Calculated properties

TlCu2Br8 in P-1
functional: r²SCAN+rVV10
cell volume per atom: 29 Å³/atom

Ag3PuCl8 in C2/m
functional: r²SCAN+rVV10
cell volume per atom: 25 Å³/atom

SnZnSe2 in R3m
functional: HSE06+D3(BJ)
cell volume per atom: 26 Å³/atom

V0.133Hg0.867Se in F-43m, chemically disordered alloy
functional: r²SCAN+rVV10
cell volume per atom: 28 Å³/atom

ordered PtIn1.5Ga0.5 in Pn-3m
functional: PET-OMat-S (machine-learned potential)
cell volume per atom: 22 Å³/atom

GeSe in Cmcm
functional: r²SCAN+rVV10
cell volume per atom: 23 Å³/atom
lab value: GeSe (Pnma): volume 22.57 Å³/atom (diffraction)

ordered PbSe0.8Te0.2 in R3m
functional: r²SCAN+rVV10
cell volume per atom: 38 Å³/atom

Hg3Se2F2 in I213
functional: DFT-r2SCAN
cell volume per atom: 22 Å³/atom